Calculated properties

Within SCAN0, inverse spinel magnesium orthostannate (Imma) is found to have a calculated minimum direct band gap of 5.538 eV.

Al4 Co1 Fe1 Y2 (Amm2) was studied in r2SCAN, where its stiffness matrix element C44 equals 41.6 GPa, its stiffness matrix element C55 equals 50.5 GPa and its stiffness matrix element C66 equals 91.3 GPa.

Within r2SCAN, Al3 Ga5 (C2/m) is found to have a perceptual lightness L* of 98, a CIE a* of 0.00, a CIELAB b* (+ yellow, − blue) of 0.00 and a CIELAB chroma of 0.00.

Within r2SCAN, a neutral Zr vacancy (14-fold site) in Zr6FeSi2 (P31m) (27-atom cell) is found to have a maximum displacement of a host atom from its unrelaxed position of 0.301 Å.

TiP-type zirconium monoarsenide was studied in r2SCAN, where its resistivity ρa at T = 300 K equals 32 μΩ-cm and its ρ (I ∥ c) at 300 K equals 53 μΩ-cm. Measurements on it find a resistivity of 393 μΩ cm (powder, 300 K, four-lead).

The (0 1 1) facet of Bi1 Mo1 O8 P1 Rb2 (Ibca) (Rb termination above BiO, from the bulk band edges) was studied in HSE06, where its valence band maximum below the vacuum level equals 6.08 eV.

The (0 0 1) facet of monoclinic arsenic telluride (As termination above Te, from the bulk band edges) was studied in HSE06, where its conduction band minimum below the vacuum level equals 4.12 eV.

Within r2SCAN, Co1 Li1 Sn1 Zr1 (F-43m) is found to have a mean atoms-in-molecules (AIM) basin volume for Li of 3.1 Å³, a mean atoms-in-molecules (AIM) basin volume for Zr of 15.6 Å³, a mean atoms-in-molecules (AIM) basin volume for Co of 18.0 Å³ and a mean atoms-in-molecules (AIM) basin volume for Sn of 24.7 Å³.